DFT results

HSE06 run on RbCa2CeCl8 [P2/m] finished: magnitude of the largest Ce magnetic moment within atomic spheres = 0.98 μ_B
r2SCAN run on YGaSn2 [I4/mmm] finished: DOS at E_F = 0.30 per eV per atom
PET-OMat-S (machine-learned potential) run on Zr2NbFe2 [Immm] finished: ΔE_f = -0.1 eV/atom
r2SCAN run on LaPt4Zn2 [I4/mmm] finished: 300 K lattice-scattering resistivity in the basal plane = 27.60 μΩ·cm, ρ_c (phonon-limited, 300 K) = 36.22 μΩ·cm, λ_ep = 0.564, electronic mean free path at T = 300 K = 4.919 nm
r²SCANh run on Ag23PbHgO4(PO4)7 [P1] finished: theoretical band gap = 1.1 eV
r2SCAN run on MgCd4Te5 [R3m], +2.25% axial strain in the [1-100] direction finished: strain-induced change in total energy = 2.194 meV atom⁻¹, longitudinal stress in uniaxial tension (+) or compression (−) = 0.907 GPa
HSE06 run on RbCu2SnF8 [P-1] finished: theoretical E_g^dir = 0.49 eV
PBEsol run on CaMg2Cu4, (100)-oriented film, ~8 Å thick, indexed on the ordered crystal's axes, outermost Cu replaced by Ag (remark: doubtful) finished: DOS near E_F (about ±0.2 eV) = 0.307 states/eV per atom
r²SCAN with HSE06 band edges run on orthorhombic Ba2SiO4 [Pnma], Si vacancy (remark: further charges may be stable) finished: triple donor level (2+/3+) above E_v = 0.57 eV, triple donor level (2+/3+) below E_c = 5.85 eV, double donor level (+/2+) above E_v = 1.78 eV, double donor level (+/2+) below E_c = 4.64 eV, donor level (0/+) above E_v = 2.07 eV, donor ionization energy (0/+) = 4.35 eV
r2SCAN run on Cu8Sn [I4/mmm] finished: theoretical band gap with SOC = 0.00 eV
r²SCAN+rVV10 run on La3TiSb5 [P63/mcm] (remark: metallic, and in good metals electrons carry most of the heat) finished: κ_e at 300 K (Wiedemann–Franz, r2SCAN) = 15 W/m·K, bulk/shear modulus ratio = 1.76, longitudinal wave speed c_L = 4.00 km s⁻¹, transverse acoustic velocity = 2.28 km s⁻¹, v_m = 2.53 km s⁻¹, Debye temperature T_D = 249 K, lower limit of lattice thermal conductivity = 0.52 W/m·K [expt.: Debye temperature = 223 K (calorimetric, relaxation calorimetry)]
r2SCAN run on Sc2TiN3 [Cmmm] finished: DOS near E_F (about ±0.4 eV) = 0.216 states/eV per atom, G_VRH = 184.5 GPa, Hill Young's modulus E_H = 439.4 GPa, VRH Poisson's ratio = 0.191, speed of sound (longitudinal, polycrystalline) = 10.17 km s⁻¹, transverse sound velocity v_t of the polycrystalline aggregate = 6.285 km s⁻¹
r²SCAN+rVV10 with HSE06 band edges run on Cu2InAlTe4 [I-42m], Te vacancy, in the growth that favours it most (remark: further charges may be stable) finished: E_f(q = +2, E_F = E_VBM) = 2.32 eV, E_f(q = +1, E_F = E_VBM) = 2.84 eV, E_f(q = 0, E_F = E_VBM) = 2.15 eV, E_f(q = -1, E_F = E_VBM) = 3.24 eV, E_f(q = -2, E_F = E_VBM) = 4.30 eV
r²SCAN+rVV10 run on Ca5As3 [P63/mcm] finished: V/N = 26 A^3/atom
r²SCAN with HSE06 band edges run on Cu3VTe3S [R3m], vanadium-on-Cu antisite defect finished: zero-phonon line for electron capture in charge state +1 = 0.78 eV, lattice relaxation energy for electron capture by the +1 charge state = 0.08 eV, emission peak energy for radiative electron capture in charge state +1 = 0.70 eV, free-to-bound emission linewidth at 300 K (electron capture in charge state +1) = 0.15 eV
r2SCAN run on CdInAsS [R3m] finished: shear modulus of elasticity = 23 GPa, E = 62 GPa